DFT results

crystal; symmetry; system; theory; calculated band gap [eV]; expt.
magnesium telluride; F-43m, #216; -; DD-r2SCANH with spin-orbit coupling; 3.86; band gap 3.5 eV (quoted in the Experimental column of Table 1)
Sn₄SSe₂Te; R3m, #160; on the lattice of Pb4SSe2Te; HISS; 0.57; -